First-principles data

1. BiInRh (F-43m): DFT-r2SCAN reflectance at 450 nm 60 %, reflectance at 550 nm 61 %, reflectance at 633 nm 56 %, reflectance at 650 nm 55 %
2. InAgBr4 (I-4), under 3 GPa pressure: PET-MAD-S 1.6 (machine-learned potential) average volume per atom 29.0 Å³ per atom
3. PaK2TeO6 (P4mm): DFT-r2SCAN K-site V_zz -0.77 ×10²¹ V/m², K-site field-gradient asymmetry parameter 0.67, K quadrupolar coupling magnitude 1.13 MHz, maximum potassium nuclear quadrupole resonance (NQR) frequency 0.604 MHz, Te-site V_zz -4.14 ×10²¹ V/m², Te-site field-gradient asymmetry parameter 0.00
4. HfAlLaCaO6 (Pc): a hybrid's calculation of manganese's light (HSE06 ΔSCF on r2SCAN+U's structure, scaled to measurement) emission energy E_em of Mn²⁺ 1.47 eV
5. Pd4Sm4Si3 (C2/c): DFT-r2SCAN density of states at the Fermi level 0.50 per eV per atom
6. InZnScO4 (Imma): DFT (LDA) theoretical electronic band gap 2.33 eV
7. CuLaTe2 (P21/c): r2SCAN+rVV10 band center ε_5s − E_VBM of occupied Te states -11.33 eV, per-atom electron population of the occupied Te(5p) states 4.6, band center ε_5p − E_VBM of occupied Te states -2.94 eV
8. ZnHgCdSe3 (P1), neutral Zn-site vacancy (V(Zn)) (site 1 of 2), vs. pure elements, 24 atoms/cell: DFT-r2SCAN (remark: doubtful: it includes the strain energy of another functional's geometry) ΔE_f 3.27 eV
9. AuCd2GaO4 (I-42m): MACE-MPA-0 (machine-learned potential) minimum optical phonon frequency ω_min at the Γ point (imaginary modes negative) -72.25 cm⁻¹
10. Zn2AgBa3 (P4/mmm): DFT-r2SCAN maximum ρλ over the transport axes 20.6 ×10⁻¹⁶ Ω m²
11. Ba2ZnF6 (I4/mmm), interstitial H, in the growth that favours it most: r2SCAN with HSE06 band edges formation energy at the VBM for charge state +1 -2.55 eV, formation energy at the VBM for charge state -1 6.46 eV
12. Zn11FeSc (C2/m): DFT-r2SCAN bare plasma frequency ω_pl 2.97 eV, rms electron group velocity at E_F 3.93 ×10⁵ m/s, resistivity–mean free path product (ρλ) 24.7 ×10⁻¹⁶ Ω m², ħω_p,min 2.29 eV, plasma frequency along the direction where it is highest 3.65 eV, ρ × λ (best axis) 18.0 ×10⁻¹⁶ Ω m²
13. Hf8Si (I4/mmm): DFT-r2SCAN Bader volume averaged over Hf sites 20.4 Å3, Bader volume averaged over Si sites 24.8 Å3
14. Fr4NaBr5 (I4): r2SCAN+rVV10 distance to the convex hull 84 meV/atom, density ρ 4.89 g cm⁻³, formation enthalpy with spin-orbit coupling -1.871 eV atom⁻¹
15. EuRbF3 (R-3c): DFT-r2SCAN formation energy -3.55 eV atom⁻¹
16. Y2SrSe2S2 (P2/m), (3,3) superlattice: r2SCANh theoretical electronic band gap 2.33 eV
17. Co2In2Ga (Immm): DFT-r2SCAN bare plasma frequency ω_pl 5.50 eV, rms electron group velocity at E_F 7.45 ×10⁵ m/s, resistivity–mean free path product (ρλ) 14.1 ×10⁻¹⁶ Ω m², ħω_p,min 4.54 eV, plasma frequency along the direction where it is highest 6.75 eV, ρ × λ (best axis) 9.20 ×10⁻¹⁶ Ω m²
18. In2Sc3Se6 (C2/m): r2SCAN+rVV10 Sc 3d PDOS at E_F (states/eV/Sc atom) 0.24, In 5s PDOS at E_F (states/eV/In atom) 0.61, In 5p PDOS at E_F (states/eV/In atom) 0.013, Se 4p PDOS at E_F (states/eV/Se atom) 0.19
19. InLa2(21-30) (P-6m2): DFT-r2SCAN surface formation energy 0.84 J m⁻²
20. Cr2PtO8 (C2/m): r2SCAN+SOC (remark: The undoped crystal's own electrons and holes change the coefficient by 10 μV/K or more up to 10¹⁹ per cm³ at 900 K, and the second set's often at heavier doping and lower temperature too. Those values, of which some even have their sign reversed, hang on the gap, and on giving electrons and holes the same relaxation time. r2SCAN usually makes a gap too narrow. HSE06 gives these bands a gap of 2.12 eV) undoped electrical conductivity over relaxation time along the best-conducting direction at 600 K 0.0019 ×10¹⁸ per Ω m s, undoped electrical conductivity over relaxation time along the best-conducting direction at 900 K 0.076 ×10¹⁸ per Ω m s, undoped conductivity-to-relaxation-time ratio in the second most conductive principal direction at 600 K 0.00072 ×10¹⁸ per Ω m s, undoped conductivity-to-relaxation-time ratio in the second most conductive principal direction at 900 K 0.027 ×10¹⁸ per Ω m s, electrical conductivity divided by relaxation time (undoped, third-best conducting axis, 600 K) 0.00034 ×10¹⁸ per Ω m s, electrical conductivity divided by relaxation time (undoped, third-best conducting axis, 900 K) 0.011 ×10¹⁸ per Ω m s
21. YP3O9 (C2221): DFT-r2SCAN shear modulus G 39.1 GPa, tensile modulus 101 GPa, lateral contraction ratio ν 0.30, density ρ 3.29 g cm⁻³, bulk modulus B 80.9 GPa, universal anisotropic index 1.1
22. Sn6CoSc2 (Cmmm): DFT-r2SCAN CIE L* 80, a* value 0.00, colour coordinate b* 2, CIE 1976 a,b chroma 2
23. BiAg2Pd5 (I4/mmm): DFT-r2SCAN formation energy -0.17 eV atom⁻¹
24. Cu3Bi on amorphous ZrO2: DFT-r2SCAN (remark: a learned potential made the glass) vacuum work function of the separated metal slab 4.121 eV, unrelaxed work of adhesion 0.249 J m⁻²
25. Ba2CdBr6 (P21/c), at 300 K: r2SCAN+rVV10 third-order anharmonic force in classically sampled thermal configurations as a percent of the harmonic force 26, 100 × τ_4ph⁻¹/τ_total⁻¹ for heat-carrying modes 11, coherence contribution to lattice thermal conductivity in percent 28
26. Ni4Sr2GeSb3 (P-4m2): DFT-r2SCAN avg. Bader charge (Sr) 1.38 e, avg. Bader charge (Ni) -0.34 e, avg. Bader charge (Ge) -0.25 e, avg. Bader charge (Sb) -0.38 e
27. GaRhRuTi (F-43m): HSE06+SOC carrier concentration n = p in the undoped material at 300 K 3.8e+18 cm⁻³, carrier concentration n = p in the undoped material at 600 K 2.7e+19 cm⁻³, carrier concentration n = p in the undoped material at 900 K 6.8e+19 cm⁻³
28. Re3MgY2 (P63/mmc): DFT-r2SCAN average volume per atom 19.2 Å³ per atom
29. C8H12FN7O3 (P-1): r2SCAN+rVV10 electron effective mass m* 15.00 m0
30. Cu10Te4S13 (Cm): r2SCAN with HSE06 band edges p-type doping limit above the VBM -0.21 eV, n-type Fermi-level limit below the conduction band edge 0.44 eV
31. RhHo(100) (Pm-3m), terminated by a half layer of Ho, with Rh beneath: DFT-r2SCAN surface formation energy 1.83 J m⁻²
32. Ga3PdPt2Mg3 (P-62m): HSEsol theoretical electronic band gap 0.00 eV